{"formula": "CuKO2", "sg": "#63", "xc": "r2SCAN with spin–orbit coupling", "remark": "The undoped crystal's own electrons and holes change the coefficient by 10 μV/K or more up to 10¹⁸ per cm³ at 900 K, and the second set's often at heavier doping and lower temperature too. Those values hang on the gap, and on giving electrons and holes the same relaxation time. r2SCAN usually makes a gap too narrow. HSE06 gives these bands a gap of 2.97 eV", "intrinsic Seebeck coefficient along the a axis at 600 K [uV/K]": -629, "intrinsic Seebeck coefficient along the a axis at 900 K [uV/K]": -250, "thermoelectric power of the undoped crystal parallel to the b axis at 600 K [uV/K]": -653, "thermoelectric power of the undoped crystal parallel to the b axis at 900 K [uV/K]": -459, "intrinsic Scc(600 K) [uV/K]": -350, "intrinsic Scc(900 K) [uV/K]": -246}
{"formula": "TcCl3", "sg": "#12", "case": "600 K", "xc": "r2SCAN+rVV10", "median group speed of heat-carrying modes in the direction of best heat conduction [km s⁻¹]": 2.5, "median relaxation time τ of the heat carriers in the direction of maximum thermal conductivity [ps]": 6.6}
{"formula": "Zn5Ni2Y4", "sg": "#10", "xc": "r²SCAN", "average atomic basin volume of yttrium from Bader analysis [Å^3]": 16.5, "average atomic basin volume of nickel from Bader analysis [Å^3]": 19.3, "average atomic basin volume of zinc from Bader analysis [Å^3]": 23.0}
{"formula": "V2CaO6", "sg": "#12", "xc": "G0W0+BSE", "lowest direct exciton binding energy [eV]": 2.078, "energy of the first bright exciton [eV]": 3.024, "n_BSE(589 nm)": 1.987}
{"formula": "Ti3Sr4O10", "sg": "#139", "case": "-1% (001) biaxial strain", "expt.": "unstrained Ti3Sr4O10 (I4/mmm): electronic permittivity 4.7 (powder, infrared reflectivity fit)", "xc": "GGA-PBEsol", "lowest ω_opt(Γ) (< 0 if imaginary) [1/cm]": 74.15, "average high-frequency dielectric constant": 5.664, "orientationally averaged refractive index in the long-wavelength limit": 2.380, "birefringence (ne − no)": -0.063}
{"formula": "As2Se2S", "sg": "#12", "xc": "r2SCAN with spin–orbit coupling", "remark": "The undoped crystal's own electrons and holes change the coefficient by 10 μV/K or more up to 10¹⁸ per cm³ at 600 K and up to 10¹⁹ at 900 K, and the second set's often at heavier doping and lower temperature too. Those values, of which some even have their sign reversed, hang on the gap, and on giving electrons and holes the same relaxation time. r2SCAN usually makes a gap too narrow. HSE06 gives these bands a gap of 1.08 eV", "σ/τ (undoped, best-conducting axis, 600 K) [×10¹⁸ per Ω m s]": 0.012, "σ/τ (undoped, best-conducting axis, 900 K) [×10¹⁸ per Ω m s]": 0.28, "second-largest eigenvalue of the σ/τ tensor at zero doping and 600 K [×10¹⁸ per Ω m s]": 0.0056, "second-largest eigenvalue of the σ/τ tensor at zero doping and 900 K [×10¹⁸ per Ω m s]": 0.11, "undoped conductivity-to-relaxation-time ratio in the third most conductive principal direction at 600 K [×10¹⁸ per Ω m s]": 0.00089, "undoped conductivity-to-relaxation-time ratio in the third most conductive principal direction at 900 K [×10¹⁸ per Ω m s]": 0.022}
{"formula": "CdSn0.5Si0.5P2", "sg": "#122", "case": "random substitutional alloy", "xc": "HSE", "computed band-gap energy (incl. SOC) [eV]": 1.89}
{"formula": "β-Ga2O3(100) contacted by Ni2Ge", "xc": "r²SCAN", "interfacial energy σ [J m⁻²]": 1.83}
{"formula": "NbS2", "sg": "#166", "case": "at 1.5 GPa", "xc": "GFN1-xTB (tight binding)", "lowest ω_opt(Γ) (< 0 if imaginary) [1/cm]": 168.2}
{"formula": "Cs3(O2)2", "sg": "P-1", "xc": "r2SCAN+rVV10", "theoretical density [g/cm^3]": 4.60, "energy relative to the most stable decomposition products [meV/atom]": 25, "cohesive energy Ec [eV/atom]": 3.08, "Fermi-level density of states [per eV per atom]": 0.35}
{"formula": "Sc5GeBi4", "sg": "I4/m", "xc": "r2SCAN+rVV10", "total DOS at the Fermi energy calculated with SOC [per eV per atom]": 0.23}
{"formula": "Ga2Ru4MnMg", "sg": "#123", "case": "P4/mmm ordering, 67% unlike pairs", "xc": "GGA-PBEsol", "a-axis length [Å]": 4.203, "c-axis length [Å]": 6.074, "theoretical density [g/cm^3]": 9.639, "average nearest-neighbor distance [Å]": 2.575}
{"formula": "Au2PdSc3", "sg": "#123", "xc": "r²SCAN", "computed band-gap energy [eV]": 0.00}
{"formula": "Rh3ReAs4", "sg": "Pm", "case": "+2% biaxial strain in the (001) plane", "xc": "HSEsol", "computed band-gap energy [eV]": 0.00}
{"formula": "(100) Ag2TeS surface", "sg": "#36", "case": "d_slab = 6.7 Å", "xc": "r²SCAN", "surface ionization potential (IP) [eV]": 4.92}
{"formula": "amorphous HfSiO4", "case": "interstitial Cl", "xc": "HSE", "remark": "this method failed its lab check; a learned potential made the glass", "σ[ε(+1/0)] over sites, level referenced to the VBM [eV]": 0.26, "σ[ε(0/-1)] over sites, level referenced to the VBM [eV]": 0.21, "σ[ε(+1/-1)] over sites, level referenced to the VBM [eV]": 0.20}